First-principles data

* Na2O4Pd3 (Immm), at 300 K: r²SCAN median heat-carrier MFP 44 nm, median vg of heat-carrying phonons 3.0 km s⁻¹, median lifetime of the phonons responsible for heat conduction 13 ps
* Cu2S3Si (Imm2): r²SCAN highest longitudinal piezoelectric constant e 0.27 C/m2, effective d33 along the optimum direction 2.2 pC/N, max. shear d coefficient 4.1 pC/N, absolute value of the hydrostatic piezoelectric modulus dh 1.7 pC/N, maximum g33 over all directions 20.8 mV m/N, max. coupling kt² 0.4 %
* PdSe2F (C2221), +3% uniaxial strain along [100]: GGA-PBEsol DOS within ~0.2 eV of EF 0.553 states/eV per atom, strain-induced change in total energy 1.846 meV/atom, σ (uniaxial, tension positive) 1.098 GPa
* Li3SmSb2 (P-3m1): r2SCAN with HSE06 band edges p-type pinning energy E_pin(p) − E_VBM -1.10 eV, n-type pinning energy below the conduction band minimum -0.78 eV
* AlIrTiZn (F-43m), at 600 K: r²SCAN 50% quantile of the κL-weighted phonon frequency distribution 71 cm^-1, 90% quantile of the κL-weighted phonon frequency distribution 268 cm^-1
* B6Ho2Ru (Pbam): r²SCAN volume per atom 11 Å^3/atom
* CuSe3TlZr (Cmcm): r²SCAN theoretical band gap 0.5 eV
* InMo3Se3 (P63/m): r²SCAN (remark: metallic, and in good metals electrons carry most of the heat) B/G ratio 1.96, vl 3.17 km s⁻¹, vt 1.75 km s⁻¹, mean acoustic wave velocity 1.95 km s⁻¹, Debye temperature θD 204 K, amorphous limit of the lattice thermal conductivity 0.46 W/(m·K)
* As3Ca2La4N2 (I4/mmm), neutral oxygen at an interstitial site (O_i), 33-atom cell: HSE12 DOS within ~0.4 eV of EF 0.117 states/eV per atom
* CaO6Ru2 (Pnma): r²SCAN bulk modulus B0 151 GPa
* LaScCu3 (Cmcm): r²SCAN C44 16.1 GPa, C55 29.1 GPa, C66 16.6 GPa
* SbSc4Se2 (Cmcm), neutral scandium-site vacancy (V_Sc), site 4a at 0 0 0, Sc-rich: r²SCAN (remark: Another defect let the crystal relax to a form that is 6 meV per atom lower, so the crystal may be unstable, though in a metal so small a gain may come from the sampling of k-points) ΔEf without atomic relaxation 0.94 eV, change in total magnetic moment 0.0 μB
* Ag2F2O6Se2Zr (Cmce), silver-site vacancy (V_Ag), site 8e at 0.25 0.23 0.25, in equilibrium with the phases into which the crystal would decompose: r2SCAN with HSE06 band edges (remark: further charges may be stable) energy of formation for net charge -1 with the electron chemical potential at the VBM 1.63 eV
* C10H4I2O3 (P-1): r2SCAN+rVV10 shear modulus G 6.9 GPa, Young modulus 17.9 GPa, Poisson's ratio 0.29, ρ 2.83 g/cc, inverse volume compressibility 13.2 GPa, A^U 4.7
* AgFO3S (P21): r²SCAN C44 5.5 GPa, C55 5.9 GPa, C66 11.7 GPa, C15 -1.3 GPa, C25 -2.4 GPa, C35 -1.0 GPa
* BiS2 (C2/m): HSE06 + spin-orbit coupling intrinsic thermopower at 900 K -278 μV/K
* NiP2S6Zn (P21): r2SCAN+rVV10 energy barrier for interlayer sliding 1.18 meV/Å^2
* LBO (B3LiO5), at 600 K: r²SCAN median heat-carrier MFP 9.9 nm, median vg of heat-carrying phonons 3.6 km s⁻¹, median lifetime of the phonons responsible for heat conduction 2.4 ps
* Mn in place of Ga or In at the interface of In0.25Ga0.75As on GaAs(001), 1.56×10¹⁴ per cm²: r²SCAN ΔE (substituting for Ga in bulk GaAs, relative to the main interface site) 0.24 eV, energy for Ga-site substitution in the seventh GaAs atomic plane with respect to the main interfacial site 0.24 eV, ΔE vs. main interface site (Ga site, 3rd atomic layer of GaAs) 0.22 eV, energy of the Ga-site substitutional defect in the first atomic layer on the GaAs side, relative to the primary interface site 0.18 eV, relative energy (In site in the 2nd atomic layer of In0.25Ga0.75As vs. main interface site) 0.26 eV, relative energy (Ga site in the 2nd atomic layer of In0.25Ga0.75As vs. main interface site) 0.00 eV
* CaIn5Ni2 (Immm): r²SCAN principal component of the electric field gradient at the calcium site 1.55 ×10²¹ V/m², quadrupole asymmetry parameter for calcium 0.29, Ca NQCC (absolute value) 1.53 MHz, highest pure quadrupole resonance frequency of calcium 0.325 MHz, principal component of the electric field gradient at the nickel site 0.64 ×10²¹ V/m², quadrupole asymmetry parameter for nickel 0.59
* K2Rb3AuO2Te (Pmm2): HSE theoretical band gap 2.4 eV
* AlNb6V (Cmmm): r²SCAN unscreened free-electron (Drude) plasma energy 4.16 eV, minimum principal-axis bare plasma energy ħω_p,min 3.57 eV, first (lowest) plasmon energy 20.59 eV, negative of the ratio of the real to the imaginary part of the permittivity at 633 nm 0.28, solar absorptance at zero transmittance 34 %, visible light transmission (VLT) through a 10 nm film 18 %
* KS2Sc (R-3m), (11-20) surface, 7.6 Å film: HSE mean nearest-neighbour distance 2.642 Å, height difference between the highest and lowest nuclei in the film 6.459 Å, shortest nearest-neighbor distance 2.425 Å
* O9Te4 (R-3), p-type carriers: r2SCAN + spin-orbit coupling thermoelectric power (TEP) at 900 K with doping of 1e+18 per cubic centimetre 808 μV/K, thermoelectric power (TEP) at 900 K with doping of 1e+19 per cubic centimetre 609 μV/K, thermoelectric power (TEP) at 900 K with doping of 1e+20 per cubic centimetre 411 μV/K, thermoelectric power (TEP) at 900 K with doping of 1e+21 per cubic centimetre 212 μV/K
* spinel LiTi2O4 (Fd-3m): optB88-vdW cell parameter a 8.408 Å; vs experiment: a = 8.403 Å (normal spinel, powder x-ray diffraction)
* Mg4Sc3Y (P4/mmm): r²SCAN ⟨q_Bader⟩(Y) 0.96 e, ⟨q_Bader⟩(Sc) 0.89 e, ⟨q_Bader⟩(Mg) -0.91 e
* CaHfO6Ru (P-31c): HSE theoretical minimum direct band gap 0.52 eV
* AgAl2AuTe4 (I-42m): HSE theoretical band gap 1.2 eV
* AgCa3Ga2 (P4/mmm): r²SCAN (ρλ)_c 16.70 10⁻¹⁶ Ω m²
* BaCa3Se4 (P4/mmm): AM05 bulk modulus B0 46 GPa
* Bi3Ta/amorphous Al2O3: r²SCAN (remark: a learned potential made the glass; this method failed a lab check: effective work function on HfO₂) effective work function 4.497 eV
* AlPd6Sc5 (Immm): r²SCAN absorptive part of the interband relative permittivity at 0.5 eV 103, absorptive part of the interband relative permittivity at 0.75 eV 35, absorptive part of the interband relative permittivity at 1 eV 18, absorptive part of the interband relative permittivity at 1.25 eV 9.9, absorptive part of the interband relative permittivity at 1.5 eV 6.8, absorptive part of the interband relative permittivity at 2 eV 5.5